DFT results

When C3H6KNO5 in P21/c, No. 14 is calculated with r2SCAN+rVV10, the hole mass (at 6° from a) is 2.3 m_e and the hole mass (at 6° from the normal to the ab plane) is 27 m_e. When InLuSr3O6 in R-3c, No. 167 is calculated with an estimate of Ce³⁺'s light (PBEsol ΔSCF and a learned potential's force constants, scaled to measurement), the estimated energy of Ce³⁺'s 5d-4f emission is 2.39 eV. When CuThNO in P4/nmm, No. 129 is calculated with BEEF-vdW (remark: doubtful: it includes the strain energy of another functional's geometry), the formation energy is -1.6 eV/atom. We ran DFT-HSE06 on the N(Si)-As(Si) associate in diamond cubic elemental silicon and found that its binding energy (positive if they attract) (Fermi level at the valence band's top) is 0.17 eV, its binding energy (positive if they attract) (Fermi level at mid-gap) is 1.21 eV, its binding energy (positive if they attract) (Fermi level at the conduction band's bottom) is 1.56 eV and its binding energy (positive if they attract) (between neutral defects) is 1.78 eV.